Calculated properties

crystal & space group & system & functional & remark & ω_max(Γ) [cm⁻¹] & expt. \\
\hline
C54 TiSi2 & Fddd & at 4 GPa & PBEsol & without LO-TO splitting & 458 & - \\
wulfenite (PbMoO4) & I41/a & - & PET-OMAD-S (machine-learned potential) & without LO-TO splitting & 848 & highest zone-centre phonon = 866 cm⁻¹ (powder, Raman) \\
ZnGeN2 & R-3m & -2.4% biaxial strain in the (0001) plane & PBEsol & without LO-TO splitting & 660 & unstrained ZnGeN2 (Pna21): highest zone-centre phonon = 785.9 cm⁻¹ (single crystal, polarized micro-Raman) \\
common salt & - & +1.5% biaxial strain in the (001) plane & r2SCAN & without LO-TO splitting & 192 & NaCl (Fm-3m): highest zone-centre phonon = 164 cm⁻¹ (film, far-infrared transmission) \\
AlB2-type scandium diboride & P6/mmm, No. 191 & at 20 GPa & PBEsol & without LO-TO splitting & 869 & - \\
AlB2-type ZrB2 & P6/mmm & at 7.5 GPa & PBEsol & without LO-TO splitting & 820 & - \\
AgCuAl2 & R3m, No. 160 & - & PET-OMAD-S (machine-learned potential) & without LO-TO splitting & 315 & - \\
VWCS & R3m & - & PBEsol & without LO-TO splitting & 714 & - \\
InBNP & R3m & - & PET-OMAD-S (machine-learned potential) & without LO-TO splitting & 923 & - \\
lithium pertechnetate & Cmcm, No. 63 & - & r2SCAN & without LO-TO splitting & 974 & - \\
alpha-titanium & P63/mmc, No. 194 & at 9 GPa & PBEsol & without LO-TO splitting & 235 & - \\
YMg & Pm-3m, No. 221 & on the lattice of YZn & MACE-MPA-0 (machine-learned potential) & without LO-TO splitting & 274 & - \\
IrReAs2Te2 & P21, No. 4 & - & r2SCAN+rVV10 & without LO-TO splitting & 258 & - \\
Zn2Te3O8 & C2/c & - & HSE06 & without LO-TO splitting & 777 & - \\
matlockite-type SrFBr & P4/nmm & - & PBEsol & without LO-TO splitting & 288 & - \\
ordered Ta0.5Nb0.5ZrN2 & P-6m2, No. 187 & - & PET-MAD-S 1.6 (machine-learned potential) & without LO-TO splitting & 689 & - \\
ordered In0.5Ga0.5Se & - & sheet, +1.5% biaxial strain in its plane & r2SCAN & without LO-TO splitting & 262 & - \\
double perovskite Cs2NaScCl6 & Fm-3m & - & r2SCAN+rVV10 & without LO-TO splitting & 304 & highest zone-centre phonon = 294 cm⁻¹ (Raman spectroscopy) \\